formula  space group  system  theory  cell volume per atom [Å3/atom]  experimental value
wurtzite cadmium selenide  P63mc  2 GPa  LDA  26.2  CdSe (P63mc) at ambient pressure: volume = 28.05 Å³/atom (diffraction)